Computed values

- cubic strontium boride (SrB6) (Pm-3m): vdW-DF2 volume per atom 11 A^3/atom
- tetragonal LiNdO8W2 (I-4): r²SCAN volume per atom 13 A^3/atom
- A15 GaMo3 (Pm-3n): r2SCAN+rVV10 volume per atom 15 A^3/atom [observed: volume 15.06 Å³/atom (30 K, diffraction)]
- YTiWIr2 (I-4m2): GGA-PBEsol volume per atom 19 A^3/atom
- BaSr2UO6 (Pc): r²SCAN volume per atom 17 A^3/atom
- ZrTi3PdAu (I4/mmm): GGA-PBEsol volume per atom 17 A^3/atom
- orthorhombic B3Ga2P5 (Imm2): PET-OMAD-S (machine-learned potential) volume per atom 14 A^3/atom
- tetragonal Ga2YZn2 (I4/mmm), under 3 GPa pressure: GGA-PBEsol volume per atom 17 A^3/atom
- BaMg2Sb2 (I4/mmm): GGA-PBEsol volume per atom 30 A^3/atom [observed: BaMg2Sb2 (P-3m1): volume 31.92 Å³/atom (diffraction)]
- Ga3P2Sb (I-4m2), +2.4% biaxial strain in the (001) plane: r²SCAN volume per atom 23 A^3/atom
- hexagonal BrF2K (P63/mmc): HSE volume per atom 25 A^3/atom
- monoclinic Ag2Al2S3Se (C2): r2SCAN+rVV10 volume per atom 22 A^3/atom